When La4GeC4 (Cc, monoclinic) is calculated with PBEsol, the mass density is 6.50 g/cm³ and the density of states at the Fermi energy is 0.65 per eV per atom. When TaNbC2 (Fd-3m) is calculated with MS2, the electronic DOS in a window of about ±0.4 eV centered on the Fermi energy is 0.329 states/eV per atom. When Cs2YInCl6 (Fm-3m, cubic) is calculated with r2SCAN+rVV10, the E_f is -2.24 eV atom⁻¹. We ran PBE on ScFe2Si2 (Pbcm, orthorhombic) and found that its calculated minimum direct band gap is 0.30 eV. We ran r²SCAN on Zr2MnIrSi2 (Pmc21) and found that its mass density is 8.35 g/cm³, its E_compound − E_competing phases is -15 meV atom⁻¹, its cohesive energy per atom is 6.18 eV atom⁻¹ and its density of states at the Fermi energy is 0.45 per eV per atom. When undoped CdCl2 (phase not stated) is measured, the band gap is 6.7 eV (35 K, approximate, onset of interband transition above exciton peak, reflectance). When In_{Cd} in cadmium dichloride (P-4m2, tetragonal) (1 out of 8) is calculated with HSE06, the calculated widest band gap in the vicinity of the Fermi level is 2.747 eV, the calculated ε(lowest unoccupied) − ε(highest occupied) is 0.755 eV, the net μ_spin per cell is 1 μB and the largest on-site spin moment is 0.260 μB. When hafnium oxysulfide (P4/nmm, tetragonal) is calculated with r2SCAN+rVV10, the volume is 13.4 A^3/atom. When Y2InCu3O6 (C2/m, monoclinic) is calculated with PBEsol+U (remark: doubtful: it includes the strain energy of another functional's geometry), the mixing energy relative to YCuO2 and InCuO2 in the R-3m structure is 24.42 meV atom⁻¹. We ran revPBE on a free-standing 2D crystal of Sc2SeTe2 and found that its calculated direct band gap is 1.136 eV. We ran r²SCAN on KPdCrF6 (R3) and found that its calculated minimum direct band gap is 2.30 eV. We ran r²SCAN on PtTe (R-3m, rhombohedral) and found that its E_f is -0.38 eV atom⁻¹. When CsV3SnSb4 (P6/mmm, hexagonal) is calculated with r2SCAN+rVV10, the mass density is 6.12 g/cm³, the cohesive energy per atom is 3.70 eV atom⁻¹ and the density of states at the Fermi energy is 0.36 per eV per atom. In the lab, unstrained CoSi2 (Fm-3m) shows a volume of 12.87 Å³/atom (diffraction). When fluorite-type CoSi2 (Fm-3m) (-0.5% biaxial strain in the (111) plane) is calculated with GFN1-xTB (tight binding), the volume is 13.6 A^3/atom. In the lab, ZnO (P63mc) at ambient pressure shows a band gap of 3.2 eV (300 K). We ran HSE06@PBE on wurtzite ZnO (P63mc) (at 8 GPa) and found that its calculated direct band gap is 2.691 eV. As measured, TiPtGe (F-43m) has a = 5.935 Å (powder, diffraction). When half-Heusler TiPtGe (F-43m) is calculated with PBEsol, the unit cell dimension a is 5.918 angstrom, the mass density is 10.11 g/cm³, the mean nearest-neighbor separation is 2.563 angstrom, the minimum first-shell distance around Pt is 2.563 angstrom and the distance from platinum to the furthest atom in its first coordination sphere is 2.563 angstrom. When SrGaSnH (P3m1) (+1.6% biaxial strain in the (0001) plane, other dimensions held) is calculated with PBEsol, the strain-induced change in total energy is 4.594 meV atom⁻¹.